DFT-HSE06 run on samarium oxyfluoride in Pnma, orthorhombic (remark: 4f levels left out) finished: calculated least direct gap = 6.82 eV
DFT-r2SCAN run on Na2TiO2S in C2/c finished: calculated least direct gap = 3.01 eV
DFT-HSE06 run on AgNa5O4 in C2/m, monoclinic finished: calculated least direct gap = 2.84 eV, calculated band gap with spin-orbit coupling = 2.78 eV
r2SCANh run on SmK3As2S8 in C2/c, monoclinic, after r2SCAN+rVV10 structural relaxation (remark: 4f levels left out) finished: calculated least direct gap = 2.82 eV [expt.: band gap 2.2 eV (UV/vis/NIR spectroscopy)]
DFT-HSE06 run on InLaSrBaO5 in Pnma, orthorhombic finished: calculated least direct gap = 4.03 eV
r2SCAN+rVV10 run on C12H22N10O8 in P-1, triclinic finished: calculated least direct gap = 2.16 eV
PBE0 run on Fe2Ca3Si3O12 in Ia-3d, cubic finished: calculated least direct gap = 4.77 eV
DFT-HSE06 run on C13H8N2O5 in P-1 finished: calculated least direct gap = 3.79 eV, calculated band gap with spin-orbit coupling = 3.77 eV
r2SCAN+rVV10 run on C2H10N2O8P2Zn2 in C2/c, monoclinic finished: calculated least direct gap = 4.90 eV
DFT-HSE06 run on NaCuO in I4/mmm finished: calculated least direct gap = 2.82 eV
DFT-HSE06 run on sodium phosphite in P2_1/c, monoclinic finished: calculated least direct gap = 7.71 eV, calculated band gap with spin-orbit coupling = 7.60 eV
DFT-HSE06 run on C18H30N8NiO10 in P-1, triclinic finished: calculated least direct gap = 3.61 eV
DFT-HSE06 run on InK3Br4 in I4/mmm, tetragonal finished: calculated least direct gap = 3.00 eV, calculated band gap with spin-orbit coupling = 2.90 eV
DFT-HSE06 run on NbRbTe2 in P6_3/mmc, hexagonal finished: calculated least direct gap = 0.91 eV, calculated band gap with spin-orbit coupling = 0.78 eV
DFT-HSE06 run on PdLaSbO6 in P-31c, trigonal finished: calculated least direct gap = 3.64 eV, calculated band gap with spin-orbit coupling = 3.62 eV, calculated least direct gap with spin-orbit coupling = 3.63 eV
DFT-HSE06 run on LaBa3LiTeO8 in Cmcm, orthorhombic finished: calculated least direct gap = 4.34 eV
DFT-HSE06 run on CeO2H2F in P2_1/m, monoclinic finished: calculated least direct gap = 3.77 eV
DFT-HSE06 run on SrTe2F11 in Ibam, orthorhombic finished: calculated least direct gap = 1.36 eV, calculated band gap with spin-orbit coupling = 1.36 eV
DFT-HSE06 run on Ba3Sc2O5I2 in I4/mmm finished: calculated least direct gap = 4.99 eV
G0W0 from r2SCAN run on spinel zinc ferrite, lattice parameters and atomic positions from r2SCAN+U finished: calculated least direct gap = 2.38 eV [expt.: smallest direct gap 2.3 eV (spinel, optical)]
DFT-HSE06 run on AmKS2 in R-3m, rhombohedral finished: calculated least direct gap = 2.14 eV
r2SCAN+rVV10 run on CuBi2S3 in P-1, triclinic finished: calculated least direct gap = 0.67 eV, calculated band gap with spin-orbit coupling = 0.23 eV
DFT-HSE06 run on YTlFr2Br6 in Fm-3m, cubic finished: calculated least direct gap = 4.42 eV, calculated band gap with spin-orbit coupling = 4.17 eV, calculated least direct gap with spin-orbit coupling = 4.17 eV
DFT-HSE06 run on VNiTe2 in Cmce, orthorhombic finished: calculated least direct gap = 0.63 eV
DFT-HSE06 run on Mn2SrOTe2 in Pmmn, orthorhombic finished: calculated least direct gap = 2.97 eV
DFT-HSE06 run on AuLaSrTeSe2 in Cmcm, orthorhombic finished: calculated least direct gap = 1.74 eV, calculated band gap with spin-orbit coupling = 1.66 eV, calculated least direct gap with spin-orbit coupling = 1.66 eV
DFT-r2SCAN run on Mo3O5 in Pnma, orthorhombic, without spin polarization finished: calculated least direct gap = 0.34 eV
G0W0 from r2SCAN+U run on titanium oxybromide in Pmmn, orthorhombic, at the r2SCAN+U+rVV10 geometry finished: calculated least direct gap = 2.18 eV [expt.: band gap 1.65 eV (bulk)]
DFT-HSE06 run on AuSr2Sb in Fm-3m, cubic finished: calculated least direct gap = 0.98 eV
DFT-HSE06 run on NbBa3KO6 in R-3c, rhombohedral finished: calculated least direct gap = 4.76 eV, calculated band gap with spin-orbit coupling = 4.75 eV
DFT-HSE06 run on C16H6O10V2 in I4_122, tetragonal finished: calculated least direct gap = 2.12 eV
GW (G0W0 from HSE06) run on WYB4 in Pbam, orthorhombic finished: calculated least direct gap = 0.59 eV, quasiparticle weight at valence top = 0.78, quasiparticle weight at conduction bottom = 0.79, calculated band gap with spin-orbit coupling = 0.46 eV, calculated least direct gap with spin-orbit coupling = 0.60 eV